Measurements on O2Zr (phase not stated) find a band gap of 5.8 eV (indirect). Within DD-RSH-CAM+SOC, rutile-type O2Zr is found to have a calculated energy gap of 6.5 eV.
Within r²SCAN, F6PdSn (space group P-31c) is found to have a splitting between the top valence band and the next same-spin band of 0.00 eV.
Within r2SCAN + spin-orbit coupling, Cl6TcTl2 (space group Fm-3m) is found to have a Cl orbital moment for magnetization along the c axis of 0.002 μ_B and a Cl orbital moment for magnetization along the a axis of 0.002 μ_B.
Ag2Cl9K3Sn (space group P-3m1) was studied in r2SCAN+rVV10, where its mean Bader charge on potassium atoms equals 0.90 e, its mean Bader charge on silver atoms equals 0.67 e, its mean Bader charge on tin atoms equals 2.03 e and its mean Bader charge on chlorine atoms equals -0.67 e.
In2Se3 (space group Cc) (evaluated at temperature T = 300 K) was studied in r2SCAN+rVV10, where its κL along a in a single 100 nm grain equals 1.6 W m-1 K-1, its lattice thermal conductivity along the b axis within a single 100 nm grain equals 1.1 W m-1 K-1 and its c-axis κph within one 100 nm crystallite equals 1.7 W m-1 K-1.
Within GGA-PBEsol, CoGa2Ta (space group F222) (remark: doubtful: it relaxed to a cell whose proportions differ from the given one's by over 8%) is found to have a V/N of 14 Å3/atom.
Within r2SCAN+D3(BJ), S4SbY (space group P2/m) is found to have a highest Gamma-point phonon wavenumber of the calculated cell of 319.5 1/cm.
K2AgVCl6 (space group C2/m) was studied in r2SCAN+U+rVV10, where its formation energy equals -1.6 eV/atom.
Au6Cu5Ni (space group Immm) was studied in r²SCAN, where its electric field gradient Vzz at Ni equals -0.95 ×10²¹ V/m², its EFG asymmetry parameter η at the Ni site equals 0.54, its Ni quadrupolar coupling constant CQ (absolute value) equals 3.72 MHz and its max. NQR freq. (Ni) equals 1.95 MHz.
Within r²SCAN, HfZrIn (space group P4/nmm) (-1.2% biaxial strain in the (110) plane) is found to have a V/N of 23 Å3/atom.
Hf2In3Mg (space group P2/m) was studied in HSE, where its calculated energy gap equals 0.0 eV.
Within the study of doping limits (r2SCAN+rVV10, against HSE06's band edges), Ag2HgS2SnTe2 (space group C2) is found to have an upper limit of the Fermi level under n-type doping, measured down from the CBM of -0.09 eV, an EF − EV at the p-type doping limit of 0.20 eV and a larger of the doping-limit offsets EC − E_lim(n) and E_lim(p) − EV of 0.20 eV.
O6PtSnSr2 (space group P21/c) was studied in r²SCAN, where its elastic constant C11 equals 252 GPa, its elastic constant C12 equals 137 GPa, its elastic constant C13 equals 130 GPa, its elastic constant C22 equals 246 GPa, its elastic constant C23 equals 101 GPa and its elastic constant C33 equals 284 GPa.
Within r2SCAN+rVV10, NiSe7Ta2 (space group C2/m) is found to have a plasma energy ħω_p of 1.08 eV, a root-mean-square Fermi velocity of 2.90 ×10⁵ m/s, a product of electrical resistivity ρ and carrier mean free path λ of 131 ×10⁻¹⁶ Ω m², a minimum plasma frequency of 0.63 eV, a largest principal value of ωp of 1.54 eV and a product of resistivity and electron mean free path along the most favourable axis of 71.1 ×10⁻¹⁶ Ω m².
Within r²SCAN, Al4CoGe2Sc2 (space group I4/mmm) is found to have a formation energy of -0.6 eV/atom.
CaVMnP2 (space group I-4m2) was studied in HSE (remark: doubtful), where its N(E) within ~0.2 eV of EF equals 0.243 states/eV per atom, its spin polarization around the Fermi energy equals -94.23 % and its maximum site-projected spin moment equals 3.679 μ_B.
Be4C5N10Zn (space group I-4) was studied in r2SCANh, where its formation energy equals -0.5 eV/atom.
GeMgN2 (space group Cm) was studied in r²SCAN, where its phonon contribution to the Helmholtz free energy (T = 50 K) equals 82 meV atom⁻¹, its phonon contribution to the Helmholtz free energy (T = 100 K) equals 82 meV atom⁻¹, its phonon contribution to the Helmholtz free energy (T = 200 K) equals 76 meV atom⁻¹, its phonon contribution to the Helmholtz free energy (T = 298 K) equals 65 meV atom⁻¹, its phonon contribution to the Helmholtz free energy (T = 600 K) equals -3 meV atom⁻¹ and its phonon contribution to the Helmholtz free energy (T = 1000 K) equals -147 meV atom⁻¹.
Within r2SCAN + spin-orbit coupling, holes in BeAs2 (space group C2/c) (remark: The undoped crystal's own electrons and holes change the coefficient by 10 μV/K or more up to 10¹⁸ per cm³ at 600 K and up to 10¹⁹ at 900 K, and the second set's often at heavier doping and lower temperature too. Those values hang on the gap, and on giving electrons and holes the same relaxation time. r2SCAN usually makes a gap too narrow. HSE06 gives these bands a gap of 0.92 eV) is found to have a S (600 K, doping 1e+18 cm⁻³) of 457 uV/K, a S (600 K, doping 1e+19 cm⁻³) of 314 uV/K, a S (600 K, doping 1e+20 cm⁻³) of 165 uV/K and a S (600 K, doping 1e+21 cm⁻³) of 67 uV/K.
AlBa6BiSb (space group P-6) was studied in r²SCAN, where its V/N equals 44 Å3/atom.
Rh3Bi2S2 (space group C2/m) was studied in r²SCAN, where its modulus of rigidity equals 28.3 GPa, its modulus of elasticity in tension equals 74.8 GPa, its negative ratio of transverse to axial strain equals 0.32, its calculated density equals 9.34 g/cm3, its bulk modulus equals 68.9 GPa and its AU equals 0.47.
Within r2SCAN+U, CrO3Y (space group Pnma) (evaluated at temperature T = 300 K) is found to have a κL along a in a single 100 nm grain of 5.6 W m-1 K-1, a lattice thermal conductivity along the b axis within a single 100 nm grain of 5.9 W m-1 K-1 and a c-axis κph within one 100 nm crystallite of 5.6 W m-1 K-1.
Within GGA-PBEsol, RuPSe (space group P21/c) (+2.25% biaxial strain in the (001) plane, other dimensions held) is found to have a lowest q = 0 optical phonon frequency ν_opt (minus sign if imaginary) of 129.9 1/cm.
Measurements on FeSi2 (Cmce) find a = 9.879, b = 7.801, c = 7.837 Å (polycrystal, 295 K, powder X-ray diffraction, on the paper's own axes). orthorhombic FeSi2 was studied in B3LYP, where its unit-cell edge length a equals 9.938 Å, its lattice parameter b equals 7.717 Å and its length of lattice vector c equals 7.822 Å.
Within GGA-PBEsol, Li2ZnF4 (space group I4/mmm) is found to have a hole conductivity effective mass (directional harmonic mean) of 1.224 mₑ.
K2SnTe4U (space group P2/m) was studied in r2SCAN+rVV10, where its magnetic moment equals 0.0 μ_B/atom.
The (21-2) surface plane of AsS2 (space group P21) (terminated by S (out of AsS2), with S, a half layer of As4S6, S and As2S2 beneath, from the bulk band edges) was studied in HSE, where its surface ionization energy equals 6.0 eV.
Within r²SCAN, Cr2NiRu (space group I4/mmm) is found to have a Ni quadrupolar coupling constant CQ (absolute value) of 6.98 MHz, a max. NQR freq. (Ni) of 3.49 MHz, an electric field gradient Vzz at Ru of 3.67 ×10²¹ V/m², an EFG asymmetry parameter η at the Ru site of 0.00, a Ru quadrupolar coupling constant CQ (absolute value) of 40.8 MHz and a max. NQR freq. (Ru) of 12.2 MHz.
Within r²SCAN, BaCF2O3Zn (space group P63/m) is found to have an average QTAIM atomic volume of Ba of 22.8 Å3, an average QTAIM atomic volume of Zn of 9.1 Å3, an average QTAIM atomic volume of C of 2.8 Å3, an average QTAIM atomic volume of O of 12.6 Å3 and an average QTAIM atomic volume of F of 13.8 Å3.
δ-AlLiO2 was studied in r²SCAN, where its hole effective mass in the ab plane equals 1.1 mₑ and its hole effective mass along c equals 11 mₑ.
C12H10CrO3S (space group P21) was studied in r2SCAN+rVV10, where its conduction-band effective mass equals 9.70 mₑ.
The (100) surface plane of BaC4O4 (space group I4/mcm) was studied in r2SCAN+rVV10, where its surface energy equals 0.4 J/m^2.